* dicobalt boride (I4/mcm): r2SCAN0 a-axis lattice constant 5.164 Å, cell parameter along the c axis 4.182 Å; vs expt.: a = 5.016, c = 4.221 Å (C16 type)
* GaCoFe2C (P2/m), N_C, site fraction 1/6: DFT (r2SCAN) a-axis lattice constant 3.785 Å, unit-cell edge length b 3.786 Å, cell parameter along the c axis 3.787 Å, average distance from the dopant site to its 6 nearest neighbors 1.891 Å, ΔV/V (per-atom volumes) 0.070 %
* Al5Ag3 (P4/mmm): DFT (r2SCAN) a-axis lattice constant 2.846 Å, cell parameter along the c axis 16.16 Å, ρ 5.819 g/cc, mean distance to the closest neighbouring atom 2.813 Å, minimum nearest-neighbour distance 2.806 Å
* Sn4Zn3AgCa2 (C222), Ge_Sn (site 2 of 3), site fraction 1/12: DFT (r2SCAN) a-axis lattice constant 6.367 Å, unit-cell edge length b 6.336 Å, cell parameter along the c axis 11.51 Å, average distance from the dopant site to its 4 nearest neighbors 2.635 Å, ΔV/V (per-atom volumes) -1.539 %
* Pd3Sr2 (Cmce): DFT (r2SCAN) a-axis lattice constant 5.574 Å, unit-cell edge length b 10.10 Å, cell parameter along the c axis 8.320 Å, ρ 7.014 g/cc, mean distance to the closest neighbouring atom 2.869 Å, minimum nearest-neighbour distance 2.692 Å
* Cd4Ag (I4/m): DFT (r2SCAN) (remark: doubtful) a-axis lattice constant 6.924 Å, cell parameter along the c axis 4.248 Å
* KTaO3 (Cmmm): hybrid DFT (HSE06) a-axis lattice constant 5.856 Å, unit-cell edge length b 11.61 Å, cell parameter along the c axis 3.938 Å, ρ 6.649 g/cc, mean distance to the closest neighbouring atom 2.129 Å; vs expt.: KTaO3 (cubic perovskite, Pm-3m): density 7.012 g/cm³
* AsPO2F6 (P-1), at 2 GPa: r2SCAN+D3(BJ) a-axis lattice constant 5.218 Å, unit-cell edge length b 6.714 Å, cell parameter along the c axis 6.905 Å, ρ 3.578 g/cc, mean distance to the closest neighbouring atom 1.607 Å, shortest F–neighbor distance in the first coordination shell 1.507 Å
* wurtzite gallium phosphide, at 2 GPa: hybrid DFT (HSE06) a-axis lattice constant 3.820 Å, cell parameter along the c axis 6.297 Å, ρ 4.202 g/cc, mean distance to the closest neighbouring atom 2.344 Å, shortest P–neighbor distance in the first coordination shell 2.344 Å, maximum distance from P to its first-shell neighbors 2.354 Å; vs expt.: GaP (P63mc): a = 3.842, c = 6.335 Å (nanostructure, synchrotron X-ray diffraction); GaP (zinc blende, F-43m) at ambient pressure: density 4.1 g/cm³ (direct measurement)
* Heusler FeCo2Ge (Fm-3m), +0.8% uniaxial strain along [111]: DFT (r2SCAN) a-axis lattice constant 5.711 Å, ρ 8.784 g/cc, mean distance to the closest neighbouring atom 2.467 Å, shortest Ge–neighbor distance in the first coordination shell 2.467 Å, maximum distance from Ge to its first-shell neighbors 2.490 Å, mean ε_trans -0.187 %; vs expt.: unstrained FeCo2Ge (Fm-3m): a = 5.743 Å
* Ni2Sc7Te2 (Imm2), uniaxial strain ε = +3% along [100]: DFT (r2SCAN) a-axis lattice constant 3.781 Å, unit-cell edge length b 14.23 Å, cell parameter along the c axis 8.899 Å, ρ 4.766 g/cc, mean distance to the closest neighbouring atom 2.729 Å, shortest Ni–neighbor distance in the first coordination shell 2.601 Å
* In3La9O2 (P-3m1), Sc_In (site 2 of 2), site fraction 1/6: DFT (r2SCAN) a-axis lattice constant 7.240 Å, cell parameter along the c axis 8.942 Å, average distance from the dopant site to its 12 nearest neighbors 3.642 Å, ΔV/V (per-atom volumes) 1.098 %
* Ti3Zn2O (P4132), Ga substituting for Zn, 1 in 8: DFT (r2SCAN) a-axis lattice constant 6.803 Å, average distance from the dopant site to its 12 nearest neighbors 2.768 Å, ΔV/V (per-atom volumes) 0.125 %
* Heusler AlCo2Ti (Fm-3m), Sr_Ti, site fraction 1/8: DFT (r2SCAN) a-axis lattice constant 5.862 Å, average distance from the dopant site to its 8 nearest neighbors 2.684 Å, ΔV/V (per-atom volumes) 3.281 %
* Pd2Au3CoIn3 (P-62m), at 5 GPa: DFT (r2SCAN) a-axis lattice constant 7.681 Å, cell parameter along the c axis 2.958 Å, ρ 13.26 g/cc, mean distance to the closest neighbouring atom 2.730 Å, average nearest-neighbor distance at the 11-coordinate Co site 2.748 Å
* Hf5Si3 (P6_3/mcm), Ru_Hf (8-fold site), site fraction 1/20: DFT (r2SCAN) a-axis lattice constant 7.820 Å, cell parameter along the c axis 5.440 Å, average distance from the dopant site to its 8 nearest neighbors 2.681 Å, ΔV/V (per-atom volumes) -1.791 %
* AlGa2N2P (Imm2), +0.5% (010) biaxial strain: DFT (r2SCAN) a-axis lattice constant 3.413 Å, unit-cell edge length b 10.11 Å, cell parameter along the c axis 4.817 Å, ρ 4.505 g/cc, mean distance to the closest neighbouring atom 1.992 Å, shortest Ga–neighbor distance in the first coordination shell 1.974 Å
* GaCu2Mn (Fm-3m), Cr_Mn, site fraction 1/8: DFT (PBEsol) a-axis lattice constant 5.845 Å, average distance from the dopant site to its 8 nearest neighbors 2.554 Å, ΔV/V (per-atom volumes) 0.104 %
* RuAl2 (I4/mmm), +0.5% uniaxial strain along [001]: DFT (r2SCAN) a-axis lattice constant 3.118 Å, cell parameter along the c axis 8.481 Å, ρ 6.247 g/cc, mean distance to the closest neighbouring atom 2.584 Å, shortest Al–neighbor distance in the first coordination shell 2.584 Å, maximum distance from Al to its first-shell neighbors 3.118 Å; vs expt.: unstrained RuAl2 (Fddd): density 6.206 g/cm³ (X-ray)
* Co4CuSe8 (F-43m): DFT (r2SCAN) a-axis lattice constant 9.877 Å, ρ 6.418 g/cc, mean distance to the closest neighbouring atom 2.342 Å, shortest Cu–neighbor distance in the first coordination shell 2.335 Å, maximum distance from Cu to its first-shell neighbors 2.335 Å
* NiPdPtCr (P2/m), +1.6% (010) biaxial strain: DFT (PBEsol) a-axis lattice constant 4.593 Å, unit-cell edge length b 2.659 Å, cell parameter along the c axis 4.720 Å, ρ 12.61 g/cc, mean distance to the closest neighbouring atom 2.654 Å, shortest Pt–neighbor distance in the first coordination shell 2.654 Å
* mercury(II) cyanamide (P2_1/c), Zn_Hg, site fraction 1/8: r2SCAN+rVV10 a-axis lattice constant 5.462 Å, unit-cell edge length b 6.935 Å, cell parameter along the c axis 6.664 Å, average distance from the dopant site to its 2 nearest neighbors 1.982 Å, ΔV/V (per-atom volumes) -2.937 %
* Mo3Nb (P4/mmm): DFT (r2SCAN) a-axis lattice constant 4.505 Å, cell parameter along the c axis 3.185 Å, ρ 9.784 g/cc, mean distance to the closest neighbouring atom 2.758 Å, mean nearest-neighbour (NN) distance of molybdenum for a coordination number of 8 2.758 Å
* LaPbO2Br (I4mm), +1% biaxial strain in the (001) plane: DFT (r2SCAN) a-axis lattice constant 4.143 Å, cell parameter along the c axis 13.11 Å, ρ 6.761 g/cc, mean distance to the closest neighbouring atom 2.575 Å, shortest Pb–neighbor distance in the first coordination shell 2.387 Å, maximum distance from Pb to its first-shell neighbors 2.387 Å
* PdPt3 (I4/mmm), +1.5% (001) biaxial strain: DFT (r2SCAN) a-axis lattice constant 3.997 Å, cell parameter along the c axis 7.640 Å, ρ 18.82 g/cc, mean distance to the closest neighbouring atom 2.765 Å, shortest Pd–neighbor distance in the first coordination shell 2.765 Å, maximum distance from Pd to its first-shell neighbors 2.827 Å
* Ti4CuAl3 (P4/mmm): DFT (r2SCAN) a-axis lattice constant 2.808 Å, cell parameter along the c axis 15.78 Å
* InSc2N3 (P-3m1), at 8 GPa: DFT (r2SCAN) a-axis lattice constant 3.202 Å, cell parameter along the c axis 7.739 Å, ρ 5.964 g/cc, mean distance to the closest neighbouring atom 2.239 Å, shortest N–neighbor distance in the first coordination shell 2.223 Å, maximum distance from N to its first-shell neighbors 2.290 Å
* PdRuTi4 (P4/mmm): DFT (r2SCAN) a-axis lattice constant 3.079 Å, cell parameter along the c axis 9.810 Å, ρ 7.125 g/cc, mean distance to the closest neighbouring atom 2.689 Å, shortest Ru–neighbor distance in the first coordination shell 2.653 Å, maximum distance from Ru to its first-shell neighbors 2.653 Å
* BeLiP (P4/nmm): DFT (PBEsol) a-axis lattice constant 3.582 Å, cell parameter along the c axis 5.952 Å, ρ 2.041 g/cc, mean distance to the closest neighbouring atom 2.329 Å, shortest P–neighbor distance in the first coordination shell 2.217 Å, maximum distance from P to its first-shell neighbors 2.217 Å; vs expt.: a = 3.617, c = 6.032 Å (diffraction), density 1.98 g/cm³ (anti-PbFCl type)
* Al5Ni4Co (P4/mmm): DFT (r2SCAN) a-axis lattice constant 2.846 Å, cell parameter along the c axis 14.38 Å, ρ 6.113 g/cc, mean distance to the closest neighbouring atom 2.470 Å
* potassium hydrogen selenite (P-1), N_O (next to 1 H and 1 Se), site fraction 1/12: hybrid DFT (HSE06) a-axis lattice constant 5.179 Å, unit-cell edge length b 5.775 Å, cell parameter along the c axis 6.808 Å, average distance from the dopant site to its 2 nearest neighbors 1.787 Å, ΔV/V (per-atom volumes) 1.612 %
* rock-salt lithium bromide: RPBE a-axis lattice constant 5.625 Å; vs expt.: a = 5.5 Å (rock-salt, powder X-ray diffraction)